Computed values

Electrons as charge carriers in chalcopyrite ZnSiAs2 in No. 122 was studied in HSE06 + SOC, where its largest ratio of power factor to scattering time at 300 K with a thermopower of at least 100 μV/K in magnitude equals 12 ×10¹⁰ W/(m K² s) and its largest ratio of power factor to scattering time at 600 K with a thermopower of at least 100 μV/K in magnitude equals 51 ×10¹⁰ W/(m K² s).
Ag2FeSnSe4 in I-42m was studied in r2SCAN, where its E_f equals -0.3 eV atom⁻¹. Experimentally, Ag2FeSnSe4 (phase not stated) has a formation enthalpy of -252.4 kJ/mol, or -0.327 eV/atom (298 K, EMF of galvanic cells).
CsPtNpS3 in No. 63 was studied in r2SCAN+rVV10, where its Pt 5d contribution to N(EF) in states per eV per Pt atom equals 0.55, its Np 6d contribution to N(EF) in states per eV per Np atom equals 0.077, its Np 5f contribution to N(EF) in states per eV per Np atom equals 0.49 and its S 3p contribution to N(EF) in states per eV per S atom equals 0.21.
Within r2SCAN with HSE06 band edges, O incorporated on the N sublattice in SrMg3TiN4 in No. 88 (frac. coords [0.08, 0.08, 0.94], Wyckoff symbol 16f) (remark: further charges may be stable) is found to have an unpaired-electron count n_unp at a net charge of +1 of 0.00 and an unpaired-electron count n_unp at a net charge of 0 of 1.
The oxygen 1s core state in jacobsite (MnFe2O4) (reference: IrO2, in space group 136) was studied in r2SCAN, where its core-level binding energy shift due to initial-state effects equals -1.41 eV.
Electrons in wurtzite CuI in P63mc was studied in r2SCAN + SOC, where its thermoelectric power (TEP) at 300 K with doping of 1e+18 per cubic centimetre equals -278 uV/K, its thermoelectric power (TEP) at 300 K with doping of 1e+19 per cubic centimetre equals -110 uV/K and its thermoelectric power (TEP) at 300 K with doping of 1e+20 per cubic centimetre equals -29 uV/K.
Within PBEsol, tetragonal Mn3Ga (under 4 GPa) is found to have an electronic DOS in a window of about ±0.2 eV centered on the Fermi energy of 1.100 states/eV per atom, an average band velocity magnitude at EF of 1.977 10⁵ m/s, a spin polarization around the Fermi energy of 38.41 %, a largest on-site spin moment of 1.830 μ_B and an enthalpy with the P63/mmc phase taken as zero of -6.05 meV per atom. Experiment gives Mn3Ga (I4/mmm) at ambient pressure an ordered moment of 2 μB (powder, for Mn, neutron diffraction).
Within r2SCAN+rVV10, InAlSe2 in No. 15 is found to have a bulk elastic modulus of 24 GPa.
Cs2PtF6 in No. 225 was studied in r2SCAN, where its Vzz(Cs) equals 0.00 ×10²¹ V/m², its Vzz(Pt) equals 0.00 ×10²¹ V/m², its Vzz(F) equals 20.9 ×10²¹ V/m² and its electric field gradient asymmetry η at the fluorine nucleus equals 0.00.
Sc on W's site in ScWN3 in R3c was studied in r2SCAN with HSE06 band edges, where its no-phonon line energy for hole trapping by the defect in charge state +2 equals 1.55 eV, its relaxation energy for hole capture in charge state +2 equals 0.71 eV, its ⟨ħω⟩ (h⁺ capture, initial q = +2) equals 74 meV, its Huang–Rhys factor (lower bound) for hole capture in the +2 charge state equals 9.5 and its peak photon energy emitted if hole capture by the +2 charge state is radiative equals 0.84 eV.
ScUSe4 in P2/m was studied in r2SCAN+rVV10, where its DOS effective mass m*_DOS (holes) equals 1.5 mₑ, its effective density of states in the valence band at 300 K equals 4.7e+19 per cm³ and its VB1–VB2 splitting in the spin channel of the VBM equals 0.16 eV.
Te on the Cd site in MgCd3Te4 in No. 38 (2a site at x = 0, y = 0, z = 0.5, growth conditions giving the lowest defect formation energy) was studied in r2SCAN+rVV10 with HSE06 band edges, where its E_form at the VBM (q = +2) equals 0.83 eV, its E_form at the VBM (q = +1) equals 1.07 eV, its E_form at the VBM (q = 0) equals 1.63 eV, its E_form at the VBM (q = -1) equals 3.01 eV and its E_form at the VBM (q = -2) equals 4.54 eV.